DFT results

According to HSE06+D3(BJ), HfSnS4 [P-3m1] has a theoretical energy band gap of 1.92 eV.
According to r2SCAN+rVV10, GeIrSe [Pca2_1] has a theoretical energy band gap of 0.00 eV.
According to HSE, the (100) surface of Ag3AsSe4 [Pmn21] (8.0 Å film) has a theoretical energy band gap of 2.16 eV.
According to HSE, KNpCl6 [R-3] has a theoretical energy band gap of 2.65 eV.
According to r²SCAN, Sr2Ca6Au [Fm-3m] has a theoretical energy band gap of 0.00 eV.
According to GGA-PBEsol, a (001)-oriented NbW surface [P4/nmm] (19.4 Å thick film) has a theoretical energy band gap of 0.00 eV.
At the DFT-LDA level, Mg3ZrAg4 [P4/mmm] shows a theoretical energy band gap of 0.00 eV.
At the HSE level, MnPdVSe4 [Cm] shows a theoretical energy band gap of 0.00 eV.
According to HSE, WO2F2 [Pmc2_1] has a theoretical energy band gap of 3.80 eV.
At the r2SCANh level, ThO2 [Fm-3m] shows a theoretical energy band gap of 5.82 eV. Measurements on it find a band gap of 6.0 eV (fluorite).
At the rev-vdW-DF2 level, NbS2 [P6_3mc] shows a theoretical energy band gap of 0.00 eV. Measurements on NbS2 (phase not stated) find a band gap of 0 eV (a metal, no gap).
According to HSE, Ge5SbTe7 [Cm] has a theoretical energy band gap of 0.00 eV.
At the HSE level, BaSb2O6 [Fddd] shows a theoretical energy band gap of 4.20 eV.
According to HSE06+D3, a 2D form of CaBi2S4 [R-3m] (2L) has a theoretical energy band gap of 2.06 eV.
At the HSE level, C9H9NO3S [P-1] shows a theoretical energy band gap of 3.43 eV.
According to MS0, Ba2MnMoO6 [Fm-3m] (remark: doubtful) has a theoretical energy band gap of 0.00 eV.
At the SCAN0 level, CePtSi [P63/mmc] shows a theoretical energy band gap of 0.77 eV. Experimentally, CePtSi (I41md) has a band gap of 0 eV (a metal, no gap).
At the HSE level, GdV2O4 [Pnma] shows a theoretical energy band gap of 1.62 eV.
At the HSE level, YAG (Y3Al5O12) shows a theoretical energy band gap of 6.26 eV. In the lab, it shows an optical gap of 6.2 eV (garnet, approximate, ultraviolet absorption).
According to HSE06+D3(BJ), Al2Te2BrI [P1] has a theoretical energy band gap of 2.60 eV.
According to r²SCAN, WMoAuAl5 [Pmm2] has a theoretical energy band gap of 0.00 eV.
According to GGA-PBEsol, La4Ni8AgPdSb6 [I-42m] has a theoretical energy band gap of 0.00 eV.
At the GGA-PBEsol level, Ga4B2N4AsP [Cm] shows a theoretical energy band gap of 0.94 eV.
At the HSE level, Na2CeScCl8 [P2/m] shows a theoretical energy band gap of 4.18 eV.
According to HSE, Na3Ce2ThTe6 [C2/m] has a theoretical energy band gap of 0.00 eV.
At the sX-LDA level, Hg3SeTe2 [P3m1] shows a theoretical energy band gap of 0.00 eV.
According to DD-RSH-CAM with spin-orbit coupling, Ga2PSe [P3m1] has a theoretical energy band gap of 1.44 eV.
According to DD-r2SCANH with spin-orbit coupling, RuN3Cl2 [P-1] has a theoretical energy band gap of 4.75 eV.
According to optB88-vdW, a (110)-oriented SrWO4 surface [Cmc2_1] (11.2 Å thick film) (remark: doubtful: the cells may differ in a second way, such as a distortion that only some of them made, so their differences needn't come from the stated change) has a theoretical energy band gap of 3.27 eV.
At the HISS level, BaCu2Sb2Se6 [P-1] shows a theoretical energy band gap of 1.55 eV.
According to HSE, Sr3Sc2O6 [I4/mmm] has a theoretical energy band gap of 4.04 eV.
According to r²SCAN, SrRh4B [P6/mmm] has a theoretical energy band gap of 0.00 eV.